- C1 Nb2 Si2 Y2 [C2/m, No. 12]: DFT (PBEsol) ΔHf -0.63 eV atom⁻¹
- Cl4 Cr1 Cs2 I2 In1 [I4/mmm, No. 139]: DFT (PBEsol) volume 33.3 A^3/atom
- As4 K6 Ta1 [P63mc, No. 186]: r2SCAN+rVV10 occupied As 4p band centre relative to EF -1.23 eV
- Ta3W [Cmmm], (001) surface, ending in Ta over W: DFT (r2SCAN) work function 4.77 eV
- C16H16CaO5S [Cmc21, No. 36]: r2SCAN+rVV10 elastic modulus c44 10.2 GPa, elastic modulus c55 4.3 GPa, elastic modulus c66 2.1 GPa
- ordered In0.75Al0.25P0.5Sb0.5 [Amm2, No. 38]: SCAN (remark: doubtful: it includes the strain energy of another functional's geometry) ΔHf -0.24 eV atom⁻¹
- B2 Mn1 W1 [Amm2, No. 38]: DFT (r2SCAN) calculated band-gap energy (incl. SOC) 0.00 eV
- monoclinic LaSc3(BO3)4 [C2/c, No. 15]: DFT (r2SCAN) elastic modulus c46 11.3 GPa
- Ag1 Bi1 S2 [R-3m, No. 166], holes: r2SCAN + SOC (remark: The undoped crystal's own electrons and holes change the coefficient by 10 μV/K or more up to 10¹⁹ per cm³ at 600 K and up to 10²⁰ at 900 K, and the second set's often at heavier doping and lower temperature too. Those values hang on the gap, and on giving electrons and holes the same relaxation time. r2SCAN usually makes a gap too narrow. HSE06 gives these bands a gap of 0.67 eV) Seebeck coefficient α for a doping density of 1e+18/cm³ at 600 K 223 μV K⁻¹, Seebeck coefficient α for a doping density of 1e+19/cm³ at 600 K 454 μV K⁻¹, Seebeck coefficient α for a doping density of 1e+20/cm³ at 600 K 299 μV K⁻¹, Seebeck coefficient α for a doping density of 1e+21/cm³ at 600 K 128 μV K⁻¹
- La8 Pd1 Pt5 [I-4, No. 82]: DFT (r2SCAN) ΔHf -1.05 eV atom⁻¹
- KCr3S5 [C2/m], at 600 K: DFT (r2SCAN) lattice thermal conductivity κL of an individual 100 nm crystallite along the a axis 1.0 W m-1 K-1, lattice thermal conductivity along the b axis within a single 100 nm grain 4.3 W m-1 K-1, lattice contribution to the thermal conductivity along c within one grain of size 100 nm 1.7 W m-1 K-1
- F6 Mo1 Sr1 [P312, No. 149]: AM05 volume 16.4 A^3/atom
- K2 Mo1 O4 [C2/m, No. 12]: DFT (r2SCAN) static dielectric constant ε0 7.2; vs measured: static permittivity = 6.37 (at room temperature, by microwave dielectric resonance, on a polycrystal)
- In1 Li1 S4 Zn2 [I-42m, No. 121]: HSE06+D3 calculated lowest direct bandgap 3.37 eV, density 3.90 g cm⁻³, formation energy with respect to competing phases 6 meV/atom
- HgSe [Pnma], -2.25% biaxial strain in the (100) plane, other dimensions held: r2SCAN+D3(BJ) (remark: without LO-TO splitting) highest Γ-point phonon frequency 205 cm^-1; vs measured: unstrained HgSe (F-43m): highest zone-centre phonon = 132 cm⁻¹ (far-infrared reflectivity)
- SrZn2AlSi [I4mm], (100) surface, 8.5 Å film: DFT (r2SCAN) calculated band gap 0.00 eV
- C8H12Cu2O8P2 [P21/c, No. 14], (011) slab, outermost layer half a layer of H, subsurface 3 H: r2SCAN+rVV10 H surface-atom displacement along the outward normal, referenced to the slab center 0.02 Å
- Ti(0001) on an orthorhombic perovskite-type LaScO3(100) substrate: r2SCAN+rVV10 (remark: this method failed a lab check: a work of adhesion's change between two substrates) ideal work of separation 2.28 J/m^2, work of adhesion (capped at twice the metal surface energy) 2.28 J/m^2, θc 93.0 °
- Cr1 Te4 Ti1 [P2/m, No. 10]: r2SCAN+rVV10 plasma frequency 2.59 eV, root-mean-square Fermi velocity 4.54 ×10⁵ m/s, ρλ 35.4 ×10⁻¹⁶ Ω m², ωp,min 1.72 eV, largest principal plasma frequency 3.59 eV, product of resistivity and electron mean free path along the most favourable axis 19.8 ×10⁻¹⁶ Ω m²
- Ce2 K2 Pu1 S6 [C2/m, No. 12]: r2SCAN+rVV10 charge-current spin polarization Pj 100 %
- La6Al2O [Fm-3m]: hybrid DFT (HSE06) calculated band gap 0.00 eV
- Ni8Ge2B3 [Pmmn]: DFT (r2SCAN) imaginary part of the dielectric constant due to interband transitions at 3 eV 12, imaginary part of the dielectric constant due to interband transitions at 5 eV 9.5
- 1T-RhTe2 [P-3m1, No. 164]: r2SCAN+rVV10 zz component of the Rh electric-field-gradient tensor in its principal axis system 1.68 ×10²¹ V/m², EFG asymmetry parameter η at the Rh site 0.00, zz component of the Te electric-field-gradient tensor in its principal axis system 3.75 ×10²¹ V/m², EFG asymmetry parameter η at the Te site 0.00
- β-CaSiO3 [P-1, No. 2], Si vacancy, site 2i at 0.23 0.55 0.32: r2SCAN with HSE06 band edges (remark: further charges may be stable) E_ZPL (hole capture, initial charge -2) 3.45 eV, relaxation energy for hole capture in charge state -2 1.43 eV, average phonon energy ⟨ħω⟩ for hole trapping at a defect of charge -2 61 meV, lower bound to the Huang-Rhys S factor for hole capture at a centre in charge state -2 23.5, classical barrier ΔEb for non-radiative hole capture in the -2 charge state 0.72 eV, emission peak energy for radiative hole capture in charge state -2 2.02 eV
- CrSi4O10 [P-1]: hybrid DFT (HSE06) largest absolute integrated magnetization in any Cr atomic sphere 1.57 Bohr magnetons
- Ir1 Si1 Ta1 [Pnma, No. 62], holes: r2SCAN + SOC (remark: The undoped crystal's own electrons and holes change the coefficient by 10 μV/K or more up to 10²¹ per cm³ at 300 K, up to 10²¹ at 600 K and up to 10²¹ at 900 K, and the second set's often at heavier doping and lower temperature too. Those values, of which some even have their sign reversed, hang on the overlap, and on giving electrons and holes the same relaxation time. HSE06 gives these bands no gap) peak τ-scaled power factor σS²/τ at 300 K 0.0018 ×10¹⁰ W/(m K² s), peak τ-scaled power factor σS²/τ at 600 K 0.0054 ×10¹⁰ W/(m K² s), peak τ-scaled power factor σS²/τ at 900 K 0.0092 ×10¹⁰ W/(m K² s)
- Al7 C3 N3 [P63mc, No. 186], at 600 K: DFT (r2SCAN) cubic force at classical thermal amplitudes (% of harmonic) 19, Γ_4ph as a percentage of Γ_total for heat-carrying phonons 7, Wigner coherence term as a percentage of total κL 5
- Fe1 O4 Zr1 [P21/c, No. 14]: r2SCAN+U maximum local magnetic moment 3.27 Bohr magnetons, μ_0M_s 0.00 T, lowest energy among non-FM spin configurations, referenced to FM -89 meV per magnetic atom
- Ca6 Cu1 Ni2 [Immm, No. 71]: DFT (r2SCAN) R at λ = 450 nm 55 %, R at λ = 550 nm 57 %, R at λ = 633 nm 61 %, R at λ = 650 nm 62 %
- Ce1 Cs1 K1 S3 [C2/c, No. 15]: r2SCAN+rVV10 E_above_hull 94 meV/atom, cohesive energy per atom 4.28 eV atom⁻¹, density 3.32 g cm⁻³
- Cs1 F6 Tl1 Zr1 [P312, No. 149]: AM05 (remark: doubtful: it includes the strain energy of another functional's geometry) ΔHf -3.12 eV atom⁻¹
- Po1 Sc1 [Fm-3m, No. 225], start: r²SCAN: G₀W₀@r2SCAN τe at 2 eV (G₀W₀) 1.0 fs, mean free path for inelastic scattering of 2 eV electrons at the G0W0 level 0.5 nm, mean free path for inelastic scattering of 5 eV electrons at the G0W0 level 0.8 nm